* Na2SiTeO6 in R3, no. 146: HSE calculated lowest direct bandgap 5.40 eV, calculated band gap including spin-orbit coupling 5.26 eV, calculated spin-orbit-corrected direct band-gap energy 5.40 eV
* SiO2 in Cmc21, no. 36: HSE calculated lowest direct bandgap 7.68 eV; vs experiment: SiO2 (P42/mnm): optical gap 8.75 eV (single crystal, 290 K, optical absorption threshold)
* Cs2Be3Se4 in Ibam: HSE calculated lowest direct bandgap 3.63 eV, calculated band gap including spin-orbit coupling 3.44 eV
* Ga4SnSb2Te in I-42m, no. 121: r²SCAN+rVV10 calculated lowest direct bandgap 0.45 eV, calculated band gap including spin-orbit coupling 0.26 eV
* BaC2 in I-4m2, no. 119: r²SCAN calculated lowest direct bandgap 2.80 eV
* wurtzite CdO: HSE calculated lowest direct bandgap 1.11 eV; vs experiment: CdO (Fm-3m): smallest direct gap 2.26 eV (polycrystal, optical, degenerate n-type, annealed at 900 C, Burstein shifted, photocurrent spectroscopy)
* MgGa2Se4 in I-4, no. 82: HSE calculated lowest direct bandgap 2.97 eV, calculated band gap including spin-orbit coupling 2.83 eV; vs experiment: band gap 2.96 eV (defect chalcopyrite-like, tetragonal, powder, 300 K, UV-Vis-NIR diffuse reflectance)
* CsRbMgSn in Amm2, no. 38: HSE calculated lowest direct bandgap 0.59 eV, calculated band gap including spin-orbit coupling 0.49 eV, calculated spin-orbit-corrected direct band-gap energy 0.60 eV
* LaP7 in P21/c, no. 14: HSE calculated lowest direct bandgap 1.58 eV, calculated band gap including spin-orbit coupling 1.44 eV
* schuetteite (Hg3O2(SO4)) in P3121, no. 152: HSE calculated lowest direct bandgap 2.36 eV, calculated band gap including spin-orbit coupling 2.11 eV, calculated spin-orbit-corrected direct band-gap energy 2.29 eV
* Pr6N3S4Cl in Pnma: HSE (remark: 4f levels left out) calculated lowest direct bandgap 1.95 eV
* BaGa2Ge2O8 in P21/c: BLYP calculated lowest direct bandgap 3.17 eV
* antiperovskite Ca3SnO: GW (G₀W₀@HSE06) calculated lowest direct bandgap 0.71 eV, QP weight at the VBM 0.74, CBM quasiparticle weight Z 0.74
* V4O7F5 in P1, no. 1: r²SCAN+U calculated lowest direct bandgap 1.22 eV
* Na2LiGaAs2 in Cmce, no. 64: HSE calculated lowest direct bandgap 1.50 eV, calculated band gap including spin-orbit coupling 1.44 eV
* KSi in P-43n: HSE calculated lowest direct bandgap 1.82 eV, calculated band gap including spin-orbit coupling 1.82 eV